{"formula": "AuLiS", "sg": "Fddd", "xc": "DFT-r2SCAN", "Cv(50 K) [J/(mol K)]": 24.6, "Cv(100 K) [J/(mol K)]": 41.7, "Cv(200 K) [J/(mol K)]": 61.5, "Cv(298 K) [J/(mol K)]": 68.1, "Cv(600 K) [J/(mol K)]": 72.9, "Cv(1000 K) [J/(mol K)]": 74.1}
{"formula": "MnCoRhGe", "sg": "F-43m", "xc": "DFT-r2SCAN", "Cv(50 K) [J/(mol K)]": 18.0, "Cv(100 K) [J/(mol K)]": 55.6, "Cv(200 K) [J/(mol K)]": 84.8, "Cv(298 K) [J/(mol K)]": 92.4, "Cv(600 K) [J/(mol K)]": 98.0, "Cv(1000 K) [J/(mol K)]": 99.2}
{"formula": "CdMgO8Pu2", "sg": "Cmmm", "xc": "DFT-r2SCAN", "Cv(50 K) [J/(mol K)]": 43, "Cv(100 K) [J/(mol K)]": 108, "Cv(200 K) [J/(mol K)]": 198, "Cv(298 K) [J/(mol K)]": 241, "Cv(600 K) [J/(mol K)]": 282, "Cv(1000 K) [J/(mol K)]": 293}
{"formula": "Cd2S3Zn", "sg": "Imm2", "xc": "DFT-r2SCAN", "Cv(50 K) [J/(mol K)]": 47.4, "Cv(100 K) [J/(mol K)]": 86.4, "Cv(200 K) [J/(mol K)]": 125.4, "Cv(298 K) [J/(mol K)]": 138.0, "Cv(600 K) [J/(mol K)]": 146.4, "Cv(1000 K) [J/(mol K)]": 148.8}
{"formula": "Gd3NbO7", "sg": "Pnma", "xc": "DFT-r2SCAN", "Cv(50 K) [J/(mol K)]": 44, "Cv(100 K) [J/(mol K)]": 103, "Cv(200 K) [J/(mol K)]": 183, "Cv(298 K) [J/(mol K)]": 221, "Cv(600 K) [J/(mol K)]": 258, "Cv(1000 K) [J/(mol K)]": 268}
{"formula": "As2Ga2O7Sr", "sg": "R32", "xc": "DFT-r2SCAN", "Cv(50 K) [J/(mol K)]": 59, "Cv(100 K) [J/(mol K)]": 119, "Cv(200 K) [J/(mol K)]": 188, "Cv(298 K) [J/(mol K)]": 229, "Cv(600 K) [J/(mol K)]": 276, "Cv(1000 K) [J/(mol K)]": 290}
{"formula": "Li2(BH4)(NH2)", "sg": "R-3", "xc": "DFT-r2SCAN", "Cv(50 K) [J/(mol K)]": 13, "Cv(100 K) [J/(mol K)]": 43, "Cv(200 K) [J/(mol K)]": 92, "Cv(298 K) [J/(mol K)]": 121, "Cv(600 K) [J/(mol K)]": 168, "Cv(1000 K) [J/(mol K)]": 200}
{"formula": "Mg2AsN3", "sg": "Cmc21", "xc": "DFT-r2SCAN", "Cv(50 K) [J/(mol K)]": 7.2, "Cv(100 K) [J/(mol K)]": 30.6, "Cv(200 K) [J/(mol K)]": 75.0, "Cv(298 K) [J/(mol K)]": 102.6, "Cv(600 K) [J/(mol K)]": 134.4, "Cv(1000 K) [J/(mol K)]": 144.0}
{"formula": "Ag2ScGaS4", "sg": "I-4", "xc": "DFT-r2SCAN", "Cv(50 K) [J/(mol K)]": 67.2, "Cv(100 K) [J/(mol K)]": 115.2, "Cv(200 K) [J/(mol K)]": 164.8, "Cv(298 K) [J/(mol K)]": 181.6, "Cv(600 K) [J/(mol K)]": 195.2, "Cv(1000 K) [J/(mol K)]": 197.6}
{"formula": "O6RhSr4", "sg": "R-3c", "xc": "DFT-r2SCAN", "Cv(50 K) [J/(mol K)]": 44, "Cv(100 K) [J/(mol K)]": 113, "Cv(200 K) [J/(mol K)]": 197, "Cv(298 K) [J/(mol K)]": 232, "Cv(600 K) [J/(mol K)]": 263, "Cv(1000 K) [J/(mol K)]": 270}
{"formula": "As2KRh2", "sg": "I4/mmm", "xc": "DFT-r2SCAN", "Cv(50 K) [J/(mol K)]": 37.0, "Cv(100 K) [J/(mol K)]": 79.5, "Cv(200 K) [J/(mol K)]": 109.5, "Cv(298 K) [J/(mol K)]": 117.5, "Cv(600 K) [J/(mol K)]": 123.0, "Cv(1000 K) [J/(mol K)]": 124.0}
{"formula": "BiCaO6Sb", "sg": "P-31c", "xc": "DFT-r2SCAN", "Cv(50 K) [J/(mol K)]": 27.0, "Cv(100 K) [J/(mol K)]": 70.2, "Cv(200 K) [J/(mol K)]": 135.0, "Cv(298 K) [J/(mol K)]": 171.0, "Cv(600 K) [J/(mol K)]": 207.9, "Cv(1000 K) [J/(mol K)]": 218.7}
{"formula": "Ba2CuF6", "sg": "Cmce", "xc": "DFT-r2SCAN", "Cv(50 K) [J/(mol K)]": 57.6, "Cv(100 K) [J/(mol K)]": 122.4, "Cv(200 K) [J/(mol K)]": 180.9, "Cv(298 K) [J/(mol K)]": 201.6, "Cv(600 K) [J/(mol K)]": 218.7, "Cv(1000 K) [J/(mol K)]": 222.3}
{"formula": "Ba3Se2Te", "sg": "P-3m1", "xc": "r2SCAN+rVV10", "Cv(50 K) [J/(mol K)]": 86.4, "Cv(100 K) [J/(mol K)]": 128.4, "Cv(200 K) [J/(mol K)]": 144.0, "Cv(298 K) [J/(mol K)]": 147.0, "Cv(600 K) [J/(mol K)]": 148.8, "Cv(1000 K) [J/(mol K)]": 149.4}
{"formula": "manganese (Mn)", "sg": "P4132", "xc": "DFT-r2SCAN", "Cv(50 K) [J/(mol K)]": 4.9, "Cv(100 K) [J/(mol K)]": 14.4, "Cv(200 K) [J/(mol K)]": 21.4, "Cv(298 K) [J/(mol K)]": 23.2, "Cv(600 K) [J/(mol K)]": 24.5, "Cv(1000 K) [J/(mol K)]": 24.8, "experiment": "heat capacity = 26.78 J/(mol K) (298.15 K, critical evaluation of calorimetric data)"}
{"formula": "CdMg5O6", "sg": "C2/m", "xc": "DFT-r2SCAN", "Cv(50 K) [J/(mol K)]": 14, "Cv(100 K) [J/(mol K)]": 70, "Cv(200 K) [J/(mol K)]": 179, "Cv(298 K) [J/(mol K)]": 232, "Cv(600 K) [J/(mol K)]": 280, "Cv(1000 K) [J/(mol K)]": 292}
{"formula": "VSn2", "sg": "Fddd", "xc": "DFT-r2SCAN", "Cv(50 K) [J/(mol K)]": 29.1, "Cv(100 K) [J/(mol K)]": 53.4, "Cv(200 K) [J/(mol K)]": 67.8, "Cv(298 K) [J/(mol K)]": 71.4, "Cv(600 K) [J/(mol K)]": 74.1, "Cv(1000 K) [J/(mol K)]": 74.4}
{"formula": "LaVO4", "sg": "I41/a", "xc": "DFT-r2SCAN", "Cv(50 K) [J/(mol K)]": 20.4, "Cv(100 K) [J/(mol K)]": 53.4, "Cv(200 K) [J/(mol K)]": 93.0, "Cv(298 K) [J/(mol K)]": 113.4, "Cv(600 K) [J/(mol K)]": 137.4, "Cv(1000 K) [J/(mol K)]": 144.6}
{"formula": "Cr3MoSe8", "sg": "Pm", "xc": "r2SCAN+rVV10", "Cv(50 K) [J/(mol K)]": 68, "Cv(100 K) [J/(mol K)]": 169, "Cv(200 K) [J/(mol K)]": 252, "Cv(298 K) [J/(mol K)]": 276, "Cv(600 K) [J/(mol K)]": 293, "Cv(1000 K) [J/(mol K)]": 298}
{"formula": "La6O12Pt", "sg": "R-3", "xc": "DFT-r2SCAN", "Cv(50 K) [J/(mol K)]": 82, "Cv(100 K) [J/(mol K)]": 196, "Cv(200 K) [J/(mol K)]": 338, "Cv(298 K) [J/(mol K)]": 399, "Cv(600 K) [J/(mol K)]": 452, "Cv(1000 K) [J/(mol K)]": 466}
{"formula": "As6BaPt4", "sg": "C2/c", "xc": "DFT-r2SCAN", "Cv(50 K) [J/(mol K)]": 79, "Cv(100 K) [J/(mol K)]": 173, "Cv(200 K) [J/(mol K)]": 240, "Cv(298 K) [J/(mol K)]": 257, "Cv(600 K) [J/(mol K)]": 271, "Cv(1000 K) [J/(mol K)]": 273}
{"formula": "PaOBr3", "sg": "C2/m", "xc": "r2SCAN+rVV10", "Cv(50 K) [J/(mol K)]": 56.5, "Cv(100 K) [J/(mol K)]": 85.5, "Cv(200 K) [J/(mol K)]": 107.0, "Cv(298 K) [J/(mol K)]": 115.0, "Cv(600 K) [J/(mol K)]": 122.0, "Cv(1000 K) [J/(mol K)]": 123.5}
{"formula": "Ag2F6Pt", "sg": "R-3", "xc": "r2SCAN+rVV10", "Cv(50 K) [J/(mol K)]": 63.9, "Cv(100 K) [J/(mol K)]": 114.3, "Cv(200 K) [J/(mol K)]": 167.4, "Cv(298 K) [J/(mol K)]": 191.7, "Cv(600 K) [J/(mol K)]": 214.2, "Cv(1000 K) [J/(mol K)]": 220.5}
{"formula": "HgO2Sr", "sg": "R-3m", "xc": "DFT-r2SCAN", "Cv(50 K) [J/(mol K)]": 29.6, "Cv(100 K) [J/(mol K)]": 52.0, "Cv(200 K) [J/(mol K)]": 75.2, "Cv(298 K) [J/(mol K)]": 85.2, "Cv(600 K) [J/(mol K)]": 95.2, "Cv(1000 K) [J/(mol K)]": 98.0}
{"formula": "β-silver telluride (Ag2Te)", "xc": "DFT-r2SCAN", "Cv(50 K) [J/(mol K)]": 48.3, "Cv(100 K) [J/(mol K)]": 66.0, "Cv(200 K) [J/(mol K)]": 72.3, "Cv(298 K) [J/(mol K)]": 73.8, "Cv(600 K) [J/(mol K)]": 74.7, "Cv(1000 K) [J/(mol K)]": 74.7, "experiment": "heat capacity = 88.7 J/(mol K) (298 K)"}
{"formula": "A15 Nb3Pt", "xc": "DFT-r2SCAN", "Cv(50 K) [J/(mol K)]": 36.4, "Cv(100 K) [J/(mol K)]": 71.2, "Cv(200 K) [J/(mol K)]": 90.8, "Cv(298 K) [J/(mol K)]": 95.6, "Cv(600 K) [J/(mol K)]": 98.8, "Cv(1000 K) [J/(mol K)]": 99.2}
{"formula": "lanthanum borate (LaBO3)", "sg": "Pnma", "xc": "DFT-r2SCAN", "Cv(50 K) [J/(mol K)]": 14.5, "Cv(100 K) [J/(mol K)]": 40.5, "Cv(200 K) [J/(mol K)]": 68.0, "Cv(298 K) [J/(mol K)]": 83.5, "Cv(600 K) [J/(mol K)]": 107.0, "Cv(1000 K) [J/(mol K)]": 117.0}
{"formula": "In2SeTe2", "sg": "Cc", "xc": "r2SCAN+rVV10", "Cv(50 K) [J/(mol K)]": 63.0, "Cv(100 K) [J/(mol K)]": 97.5, "Cv(200 K) [J/(mol K)]": 116.5, "Cv(298 K) [J/(mol K)]": 121.0, "Cv(600 K) [J/(mol K)]": 123.5, "Cv(1000 K) [J/(mol K)]": 124.5}
{"formula": "CoGeO6Ru", "sg": "P-31c", "xc": "r2SCAN+U", "Cv(50 K) [J/(mol K)]": 17.1, "Cv(100 K) [J/(mol K)]": 56.7, "Cv(200 K) [J/(mol K)]": 126.0, "Cv(298 K) [J/(mol K)]": 165.6, "Cv(600 K) [J/(mol K)]": 206.1, "Cv(1000 K) [J/(mol K)]": 217.8}
{"formula": "CdHgS2", "sg": "R3m", "xc": "r2SCAN+rVV10", "Cv(50 K) [J/(mol K)]": 40.0, "Cv(100 K) [J/(mol K)]": 63.6, "Cv(200 K) [J/(mol K)]": 86.4, "Cv(298 K) [J/(mol K)]": 93.2, "Cv(600 K) [J/(mol K)]": 98.0, "Cv(1000 K) [J/(mol K)]": 99.2}
{"formula": "AsIn4P3", "sg": "P-43m", "xc": "r2SCAN+rVV10", "Cv(50 K) [J/(mol K)]": 62.4, "Cv(100 K) [J/(mol K)]": 113.6, "Cv(200 K) [J/(mol K)]": 165.6, "Cv(298 K) [J/(mol K)]": 182.4, "Cv(600 K) [J/(mol K)]": 195.2, "Cv(1000 K) [J/(mol K)]": 197.6}
{"formula": "AgGaGeSe4", "sg": "I-4", "xc": "r2SCAN+rVV10", "Cv(50 K) [J/(mol K)]": 66.5, "Cv(100 K) [J/(mol K)]": 118.3, "Cv(200 K) [J/(mol K)]": 155.4, "Cv(298 K) [J/(mol K)]": 165.2, "Cv(600 K) [J/(mol K)]": 172.2, "Cv(1000 K) [J/(mol K)]": 173.6}